Calculated properties

When Ge2S2SeTe (#156) is calculated with optB88-vdW, the softest optical mode frequency at q = 0 (negative if unstable) is 26.24 cm^-1.
We ran r2SCAN with HSE06 band edges on Sn on Bi's site in Bi2O2(SO4) (C2/c) and found that its ZPL of the conduction-band-to-defect transition (initial charge state 0) is 2.18 eV, its relaxation energy E_rel (electron capture, initial charge 0) is 1.26 eV, its average phonon energy for electron capture in charge state 0 is 52 meV, its lower-bound Huang-Rhys factor for capture of an electron by the defect with charge 0 is 24.3, its classical CC-diagram barrier to nonradiative electron trapping by a defect of charge 0 is 0.17 eV and its emission peak energy for radiative electron capture in charge state 0 is 0.92 eV.
We ran r2SCAN on Sc2MgPt4Ga (#166) and found that its main component V_zz of the EFG tensor at Sc is 0.20 ×10²¹ V/m², its (V_xx − V_yy)/V_zz at the Sc site is 0.00, its magnitude of e²qQ/h at the Sc site is 1.04 MHz, its highest pure quadrupole resonance frequency of scandium is 0.223 MHz, its main component V_zz of the EFG tensor at Mg is -0.02 ×10²¹ V/m² and its main component V_zz of the EFG tensor at Ga is -0.34 ×10²¹ V/m².
When C8H8F4I2N2 (P21/c) is calculated with r2SCAN+rVV10, the I 5p electron count per atom (filled states) is 4.9, the I 5p-band center vs. VBM (occupied states) is -0.81 eV, the F 2p electron count per atom (filled states) is 5.2 and the F 2p-band center vs. VBM (occupied states) is -5.88 eV.
When HfV3B4 (#25) is calculated with r2SCAN, the interband part of Im ε(ω) at a photon energy of 3 eV is 17 and the interband part of Im ε(ω) at a photon energy of 5 eV is 11.
When GaNbO4 (#12) is calculated with r2SCAN, the V/N is 12.5 Å3/atom. Experimentally, GaNbO4 (C2) has a volume of 12.59 Å³/atom (diffraction).
We ran r2SCAN+rVV10 on K2MnHf3S8 (#160) and found that its m_e* (∥ ab) is 0.66 mₑ and its electron effective mass m_e* along the c direction is 10 mₑ.
When Rh7Zn5B3 (#51) is calculated with r2SCAN, the elastic constant C44 is 82.5 GPa, the elastic constant C55 is 74.7 GPa and the elastic constant C66 is 82.7 GPa.
We ran revTPSS on NiAu3 (P4/mmm) (remark: doubtful) and found that its mean carrier speed at the Fermi energy is 4.404 10⁵ m/s.
When LiGa(NH2)4 (P21/c) is calculated with r2SCAN+rVV10 shifted to the HSE06 gap, the refractive index n (λ → ∞) is 1.63, the electronic part of the relative permittivity (ε_el) is 2.66, the 589 nm refractive index is 1.65, the optical birefringence (λ → ∞) is 0.030, the Δn(589 nm) is 0.035 and the ν_d is 46.
When PbSbSe2F (#129) is calculated with r2SCAN+rVV10, the m_e* (∥ ab) is 0.10 mₑ and the electron effective mass m_e* along the c direction is 15 mₑ.
We ran r2SCAN on Ca2AgGa7 (#115) and found that its Ca 3d projected DOS at the Fermi level (states/eV per Ca atom) is 0.22, its Ag 4d projected DOS at the Fermi level (states/eV per Ag atom) is 0.066, its Ga 4s projected DOS at the Fermi level (states/eV per Ga atom) is 0.033 and its Ga 4p projected DOS at the Fermi level (states/eV per Ga atom) is 0.21.
When a substitutional oxygen impurity at the sulfur site in Ag2In2SSe3 (#5) (1 in 4) is calculated with LDA (remark: doubtful: it includes the strain energy of another functional's geometry), the substitution energy is -0.61 eV.
We ran r2SCAN+rVV10 on RbAtBr2 (#166) and found that its energy separation ΔE to the next valence band is 0.00 eV.
We ran r2SCAN on Ba4ZnSi3 (#25) and found that its heat of formation is -0.43 eV atom⁻¹.
We ran r2SCAN+rVV10 on C13H14O3S (#2) and found that its S 3p electron count per atom (filled states) is 4.0 and its S 3p-band center vs. VBM (occupied states) is -2.47 eV.
We ran HSE06 on Rb3Ce2YSe6 (#12) and found that its theoretical minimum direct energy gap is 3.21 eV.
We ran HSE06+SOC on AuAlTe2 (#49) and found that its intrinsic electrical conductivity divided by the relaxation time at 900 K is 0.00068 ×10¹⁸ per Ω m s.
When chalcopyrite CdSnAs2 (#122) is calculated with r2SCAN+rVV10, the axial thermal expansivity (1/a)(da/dT) at room temperature is 6.6 ppm/K, the thermal expansion coefficient along the b axis at room temperature is 6.6 ppm/K and the lattice thermal expansion coefficient (1/c)(dc/dT) at room temperature is 2.6 ppm/K. Experiment gives CdSnAs2 (I-42d) a linear thermal expansion coefficient of 4.7 10⁻⁶/K (300 K) and a linear thermal expansion coefficient of 4.5 10⁻⁶/K (along c, 300 K).
When Bi2InSe4Cl (#12) is calculated with r2SCAN+rVV10, the bandgap pressure coefficient α_P is -82.9 meV/GPa, the theoretical volumetric deformation potential of the energy gap is 2.39 eV, the theoretical volume deformation potential of the minimum direct band gap is 1.83 eV and the K is 28.8 GPa.
We ran r2SCAN with HSE06 band edges on a substitutional lanthanum impurity at the barium site in Ba3Lu4O9 (#155) (site 3a at 0 0 0) (remark: The perfect crystal gains by a distortion that a defect or a carrier set off in another calculation, so it is probably unstable at 0 K, and these numbers are for the undistorted form) and found that its (+1/0) defect level above the top of the valence band is 4.19 eV and its (+1/0) defect level below the bottom of the conduction band is 0.51 eV.
We ran r2SCAN+rVV10 on Mg4TaNbN6 (#5) and found that its V/N is 12.2 Å3/atom.
When the complex formed by a substitutional aluminum impurity at the zirconium site and a substitutional nitrogen impurity at the oxygen site in monoclinic ZrO2 is calculated with r2SCAN, the ΔE relative to the closest pair (lowest found, q = -2, d = 4.63 Å) is -0.23 eV and the ΔE relative to the closest pair (lowest found, q = -2, d = 4.94 Å) is -0.17 eV.
We ran r2SCAN on ScZnInGa (#47) and found that its shear elastic modulus is 55.5 GPa, its Young's modulus (Y) is 136 GPa, its Poisson ratio is 0.22, its theoretical density is 6.65 g/cm^3, its K is 81.0 GPa and its universal anisotropy index (5G_V/G_R + K_V/K_R − 6) is 0.02.